Calculated properties

PBEsol+SOC run on Mn2RuSi [F-43m] (remark: doubtful) finished: calculated bandgap energy = 0.00 eV
r2SCAN run on Nb3AsS6 [No. 11] finished: calculated bandgap energy = 0.00 eV
PBEsol run on Ir2Rh4Al3Ga3 [No. 47], +1.6% [100] uniaxial strain finished: calculated bandgap energy = 0.00 eV
HSE06 run on Li2BaMg(PO4)2 [P-3] finished: calculated bandgap energy = 7.90 eV
rVV10 run on ZrICl [No. 12] finished: calculated bandgap energy = 0.51 eV
HSE06+D3(BJ) run on C5H6O2 [No. 14], at p = 3 GPa finished: calculated bandgap energy = 3.88 eV
r2SCAN+U run on ScCrTaO6 [No. 102] finished: calculated bandgap energy = 0.48 eV
PBEsol run on LaZn4Ga2 [No. 65] finished: calculated bandgap energy = 0.00 eV
r2SCAN+U run on Mn2UNpO8 [Cmmm] finished: calculated bandgap energy = 0.42 eV
MGGAC run on Cs2CrClBr5 [I4mm], no spin finished: calculated bandgap energy = 0.00 eV
PBE0 run on tetragonal thallium monosulfide [No. 140] finished: calculated bandgap energy = 2.17 eV [experiment: band gap = 0.96 eV (single crystal, thermal gap from intrinsic conductivity normal to the cleavage plane)]
optB88-vdW run on CdNSe2S [No. 2] finished: calculated bandgap energy = 0.00 eV
PBEsol0 run on K2Hg2STeSe [No. 8] finished: calculated bandgap energy = 1.87 eV
r2SCAN run on CaCrNpO6 [No. 15] finished: calculated bandgap energy = 0.58 eV
HSE06 run on C14H10BrF3O4 [No. 2] finished: calculated bandgap energy = 3.56 eV
HSE06 run on La6FeGe2S14 [P3] finished: calculated bandgap energy = 2.60 eV
HSE06 run on Tl3Br7F [Cm] finished: calculated bandgap energy = 0.25 eV
r2SCAN+rVV10 run on Rb2LiVS4 [No. 70] finished: calculated bandgap energy = 1.80 eV
HSE06 run on SrCd2ZnF8 [No. 2] finished: calculated bandgap energy = 5.81 eV
HSE06 run on CsKTl2I4 [P2/m] finished: calculated bandgap energy = 3.61 eV
r2SCAN run on LaSc(PO4)2 [No. 164] finished: calculated bandgap energy = 4.45 eV
HSE06 run on SmErS2Br2 [No. 25] (remark: 4f levels left out) finished: calculated bandgap energy = 3.69 eV
HSE06 run on Hf2ON2 [No. 1] finished: calculated bandgap energy = 3.02 eV
HSE06 run on GeSbSe [No. 52] finished: calculated bandgap energy = 1.71 eV